{"compound": "LaBiO₂Cl₂", "space_group": "P4mm, tetragonal", "method": "PBEsol", "net magnetic moment μ [μ_B/atom]": 0.0}
{"compound": "tetragonal ZrOS", "method": "derived from G₀W₀@r2SCAN (with r2SCAN's spin-orbit coupling added)", "calculated distance of the quasiparticle gap (G₀W₀ with SOC) from 0.8 eV [eV]": 1.01}
{"compound": "Lu₂GeTe", "space_group": "R3̄m, rhombohedral", "method": "PBEsol", "lowest principal resistivity ρ_min at 300 K (phonon scattering only) [μΩ cm]": 22.85, "resistivity anisotropy ρ_max/ρ_min": 1.07, "phonon contribution to the electrical resistivity at 77 K (Ziman formula) [μΩ cm]": 3.90, "temperature coefficient of resistivity (TCR) due to electron-phonon scattering at 300 K [% per K]": 0.36, "Drude relaxation time at 300 K [fs]": 30.9, "ħω_p (PBEsol) [eV]": 2.60}
{"compound": "NbCo2Pt", "space_group": "I4/mmm", "system": "double counting: fixed, kelvin: 600", "method": "PBEsol+DMFT at 600 K with a fixed double counting, paramagnetic", "DMFT-calculated electronic gap of the paramagnet [eV]": 0.0, "DMFT mass enhancement 1/Z": 2.1, "linear specific-heat coefficient γ (DMFT, per f.u.) [mJ/(mol K²)]": 42.4, "max. long-lived local moment m_z (DMFT, PM phase) [μ_B]": 0.7, "maximum instantaneous local moment along a single axis (DMFT) [μ_B]": 1.74}
{"compound": "Cu₃Co₃O₈", "space_group": "Imm2, orthorhombic", "method": "r2SCAN", "maximum local magnetic moment [μ_B]": 2.44, "spontaneous magnetization [T]": 0.00, "magnitude of the spin polarization at the Fermi level [%]": 0.0, "energy by which FM order is favored over the best competing order [meV per magnetic atom]": -59}
{"compound": "MgPbO₂", "space_group": "P4mm, tetragonal", "system": "neutral vacant O site (Va_{O}), 32 atoms per supercell, pure elements as reference", "method": "PBE+D3(BJ)", "formation enthalpy [eV]": 4.4}
{"compound": "LaNi₂Sb₂", "space_group": "P4/nmm, tetragonal", "method": "r2SCAN", "mass per unit volume [g/cc]": 8.20, "energy relative to competing phases [meV atom⁻¹]": -26, "E_coh [eV per atom]": 4.41, "DOS(E_F) [per eV per atom]": 0.43}
{"compound": "SeO₂", "space_group": "P4₁2₁2, tetragonal", "method": "the Bethe-Salpeter equation (on r2SCAN's bands)", "S_1 exciton binding energy (BSE) [eV]": 0.631, "energy of the first bright exciton relative to the lowest singlet exciton [meV]": 364, "singlet–triplet exchange splitting of the lowest exciton [meV]": 227.6}
{"compound": "C15 HfW2", "space_group": "Fd-3m", "system": "+1% uniaxial strain along [111]", "method": "PET-OMAD-S (machine-learned potential)", "volume [Å³/atom]": 18, "measured": "unstrained HfW2 (Fd-3m): volume 18.08 Å³/atom (diffraction)"}
{"compound": "RbFeN2", "space_group": "Fd-3m", "system": "double counting: following, kelvin: 600", "method": "PBEsol+DMFT at 600 K, paramagnetic", "DMFT-calculated electronic gap of the paramagnet [eV]": 0.0, "DMFT mass enhancement 1/Z": 1.2, "linear specific-heat coefficient γ (DMFT, per f.u.) [mJ/(mol K²)]": 5.4, "max. long-lived local moment m_z (DMFT, PM phase) [μ_B]": 0.2, "maximum instantaneous local moment along a single axis (DMFT) [μ_B]": 1.79}
{"compound": "FeCoNi₂Be₆", "space_group": "P4/mmm, tetragonal", "method": "r2SCAN", "mass per unit volume [g/cc]": 5.50, "E_coh [eV per atom]": 4.41, "DOS(E_F) [per eV per atom]": 0.321}
{"compound": "HgGeSe₂", "space_group": "Pmn2₁, orthorhombic", "system": "(100) surface, 7.8 Å thin film", "method": "PBE", "remark": "doubtful: it includes the strain energy of another functional's geometry", "surface energy σ [J/m²]": 0.2}
{"compound": "rock-salt LaS", "system": "(001) plane strained biaxially by +2%", "method": "r2SCAN", "phonon resistivity ρ_ph perpendicular to c at T = 300 K [μΩ cm]": 21.67, "ρ_ph(300 K) along c [μΩ cm]": 18.13, "λ_e-ph": 0.464, "electron MFP at 300 K [nm]": 5.988, "measured": "unstrained LaS (NaCl type, Fm-3m): resistivity 30 μΩ cm; unstrained LaS (cubic, Fm-3m): resistivity 25 μΩ cm"}
{"compound": "La₂SnSe₃", "space_group": "P4̄m2, tetragonal", "method": "HSE06", "calculated E_g (direct) [eV]": 0.55, "mass per unit volume [g/cc]": 6.49, "energy relative to competing phases [meV atom⁻¹]": 120}
{"compound": "K₄ZnAs₂", "space_group": "R3̄m, rhombohedral", "method": "PBE+D3", "E_form [eV per atom]": -0.5}
{"compound": "TiWC", "space_group": "I4̄m2, tetragonal", "method": "PW91", "volume [Å³/atom]": 13}
{"compound": "Li₉Rh₁₁Ga₂₄", "space_group": "C2/m, monoclinic", "method": "r2SCAN", "calculated bandgap energy [eV]": 0.0}
{"compound": "SrPt₂Ge₂", "space_group": "P4/nmm, tetragonal", "method": "r2SCAN+rVV10, from the optical spectrum", "Drude plasma energy ħω_p [eV]": 4.90}
{"compound": "InScAl2N4", "space_group": "R-3m", "method": "PET-OMAD-S (machine-learned potential)", "remark": "without LO-TO splitting", "top zone-centre optical mode [cm^-1]": 713}
{"compound": "BaPtIn₂", "space_group": "Cmcm, orthorhombic", "method": "PBE", "volume [Å³/atom]": 28}
{"compound": "Li₂CrF₅", "space_group": "C2/m, monoclinic", "method": "r2SCAN+U", "E_form [eV per atom]": -3.1}
{"compound": "Y2Ti2O7", "space_group": "P21", "method": "r2SCAN", "calculated bandgap energy [eV]": 3.5}
{"compound": "B2 RuGa", "space_group": "Pm3̄m, cubic", "system": "in the unit cell of RuAl", "method": "PBE", "bulk modulus [GPa]": 227}
{"compound": "Na₂Ca₂NCl₃", "space_group": "R3̄m, rhombohedral", "method": "r2SCAN", "E_form [eV per atom]": -1.9}
{"compound": "Ga4B6O15", "space_group": "R3", "method": "G0W0 with the Bethe-Salpeter equation (from r2SCAN)", "lowest zero-momentum exciton energy E_X (G0W0/BSE) [eV]": 7.34, "calculated exciton binding energy included in the optical gap [eV]": 0.86}
{"compound": "TiTaNbC3", "space_group": "I4mm", "method": "PET-OMat-S (machine-learned potential)", "frequency of the lowest Γ-point optical mode (negative values denote imaginary frequencies) [cm^-1]": 154.5}
{"compound": "Na3H(OH)2", "space_group": "C2", "method": "GW (G₀W₀@r2SCAN)", "calculated bandgap energy [eV]": 7.7}
{"compound": "KSiBO₄", "space_group": "P6₃, hexagonal", "method": "HSE06", "calculated bandgap energy [eV]": 7.3}
{"compound": "ordered Hf₀.₇₅Zr₀.₂₅Se₂", "space_group": "P2/m, monoclinic", "system": "two-dimensional structure, 2-layer", "method": "PET-OMAD-S+D3(BJ) (machine-learned potential)", "energy of cleavage [J/m²]": 0.8}
{"compound": "Mg₂MnSbN", "space_group": "P4/mmm, tetragonal", "method": "r2SCAN", "calculated bandgap energy [eV]": 0.2}
{"compound": "Rb₂CdI₄", "space_group": "P2₁/m, monoclinic", "method": "r2SCAN+rVV10", "E_form [eV per atom]": -1.3}
{"compound": "RaZr₄S₈", "space_group": "P2/m, monoclinic", "method": "r2SCAN", "√⟨v_F²⟩ [10⁵ m/s]": 4.21, "intermediate-to-minimum plasma frequency ratio": 4.9}